With r2SCAN, we obtain for Y3ZnAl3Ge2 (P-62m) a mean Bader basin volume (Y) of 16.1 Å³, a mean Bader basin volume (Zn) of 21.9 Å³, a mean Bader basin volume (Al) of 16.5 Å³ and a mean Bader basin volume (Ge) of 30.0 Å³.
With r2SCAN, we obtain for Ag2InGaO4 (P-3m1) a volume of 13.3 Å³/atom.
Calculations on Hg3Zn5S6Se2 (P3m1) with PET-MAD-S 1.6 (machine-learned potential) yield a lowest optical phonon at the zone centre (negative if imaginary) of 14.42 cm⁻¹.
Calculations on Ir-193 Mossbauer data on Y6RuIr5 (Immm) with r2SCAN yield a mean isomer shift against Ir metal of 1.29 mm/s.
With r2SCAN + SOC, we obtain for Sc2WMn3 (C2/m) a magnetic anisotropy constant of 4.76 MJ/m³ and a magnetic anisotropy energy of 1.0 meV per magnetic atom.
With r2SCAN, we obtain for a (10-11) slab of Co5Si3 (P63/mcm) a work function of 4.75 eV.
With r2SCAN, we obtain for GaPOSe3 (P1) an electronic permittivity of 5.29, an ionic permittivity of 2.74, a refractive index of 2.30, a birefringence of 0.322, a reflectance below the gap of 0.155 and an electronic polarisability of 20.5 Å³ per formula unit.
Calculations on La2InGaO6 (R-3) with PET-OMat-S (machine-learned potential) yield a lowest optical phonon at the zone centre (negative if imaginary) of 57.42 cm⁻¹.
With mBEEF, we obtain for Pd5Sn2 (P4/mmm) a volume of 17.0 Å³/atom.
Calculations on LaCo2Zn (R-3m) with r2SCAN yield an elastic constant (C11) of 177 GPa, an elastic constant (C12) of 82.7 GPa, an elastic constant (C13) of 36.3 GPa, an elastic constant (C33) of 119 GPa, an elastic constant (C44) of 14.9 GPa and an elastic constant (C14) of -2.8 GPa.
Calculations on K2LaPrO4 (P2/m) with r2SCAN shifted to the HSE06 gap (remark: 4f levels left out) yield an onset of direct absorption at 1 per μm of 5.14 eV, a calculated onset above band gap of 0.12 eV, an onset of direct absorption at 10 per μm of 5.51 eV, a direct absorption at 589 nm of 0.00 per μm and an efficiency of an ideal solar cell 0.5 μm thick by direct absorption of 0.0 %.
Calculations on ReS2O9Cl (P-1) with r2SCAN+rVV10 yield a distance to the next valence band of 0.00 eV.
With r2SCAN+rVV10, we obtain for orthorhombic Ca2Ge(100)/hexagonal MoSe2(0001) a work of separation of 0.682 J/m², a shortest distance across of 2.89 Å and an interface dipole of -1.80 eV.
With PBEsol, we obtain for BaFeO3 (Pm-3m) a volume of 11.7 Å³/atom. As measured, BaFeO3 (R3m) has a volume of 13.08 Å³/atom (293 K, diffraction).
With r2SCAN+rVV10, we obtain for La4AuSe3 (P2/c) a states at Fermi level with spin-orbit coupling of 0.72 per eV per atom.
Calculations on orthorhombic In2W3O12 with r2SCAN yield an energy above hull of 9 meV/atom, a cohesive energy of 5.86 eV/atom, a density of 5.07 g/cm³ and a formation energy with spin-orbit coupling of -2.159 eV/atom.
With PBEsol, we obtain for Cd4S2SeTe (I-4) an onset of strong absorption (10 per μm) of 2.334 eV, a reflectance at 589 nm of 25.10 %, a refractive index at 589 nm of 2.952, an extinction coefficient at 589 nm of 0.382, a refractive index at 193 nm of 2.045 and an extinction coefficient at 193 nm of 1.822.
Calculations on a complex of a Sn dopant on an In site and a Mg dopant on an In site in bixbyite In2O3 with PBE0 yield a transition level above valence band (+1/0) of 0.90 eV.
With r2SCAN+rVV10, we obtain for CsK2AlAs2 (Ibam) an energy above hull of 52 meV/atom, a cohesive energy of 2.72 eV/atom and a density of 3.22 g/cm³.
Calculations on a (001) slab of Au2Ga3Al (P4/nmm) with r2SCAN yield a surface energy of 0.91 J/m2.
Calculations on (H3O)HSO4 (P21/c) with r2SCAN+rVV10 yield a mean electron effective mass of 0.54 m_e.
Calculations on Cr2Se3 (P-31c) (T = 300 K) with r2SCAN yield a frequency below which heat is carried in 100 nm grains (50%) of 65 cm-1 and a frequency below which heat is carried in 100 nm grains (90%) of 126 cm-1.
With r2SCAN, we obtain for Ag8In (I4/mmm) an interband ε2 (0.5 eV) of 85, an interband ε2 (0.75 eV) of 42, an interband ε2 (1 eV) of 17, an interband ε2 (1.25 eV) of 7.6, an interband ε2 (1.5 eV) of 4.2 and an interband ε2 (2 eV) of 2.1.
With SevenNet-l3i5+D3(BJ) (machine-learned potential), we obtain for a neutral vacant K site (3-fold site) in K7NbAs4 (Pmn21) (24-atom supercell, referenced to the pure elements) a formation energy of 1.11 eV.
With r2SCAN, we obtain for Y4RuIr3 (I4/mmm) an absorption of a small sphere in water (400 to 700 nm) of 24 μm²/μm³ and an absorption of a small sphere in water (700 to 1350 nm) of 4.6 μm²/μm³.
With r2SCAN, we obtain for Mg3ZnTe4 (I-42m) a formation energy of -0.93 eV/atom.
With SevenNet-l3i5 (machine-learned potential), we obtain for In3AlGa2As3Sb3 (P31m) a formation energy of -0.22 eV/atom.
With r2SCAN, we obtain for TaCuGa (I4/mmm) a mean Bader basin volume (Ta) of 16.1 Å³, a mean Bader basin volume (Cu) of 12.6 Å³ and a mean Bader basin volume (Ga) of 15.2 Å³.
Calculations on smirnite (Bi2TeO5) with r2SCAN+D3(BJ)-ATM yield a calculated widest gap near the Fermi level of 2.603 eV and a calculated gap between filled and empty levels of 2.603 eV. In experiments on it, the band gap is 3.21 eV.
Calculations on a F dopant on a Se site in HgCd2Te2Se (Cmc21) with r2SCAN+rVV10 with HSE06 band edges yield a transition level above valence band (+1/-1) of 0.83 eV and a transition level below conduction band (+1/-1) of 0.18 eV.
With r2SCAN, we obtain for ReB3 (R-3m) a volume of 9.1 Å³/atom.
With optB86b-vdW, we obtain for NbSTe (Cm) (remark: doubtful: the average over energy may be far from the value at the Fermi level itself, and can even change the other way) a density of states within about 0.4 eV of the Fermi level of 0.720 states/eV per atom.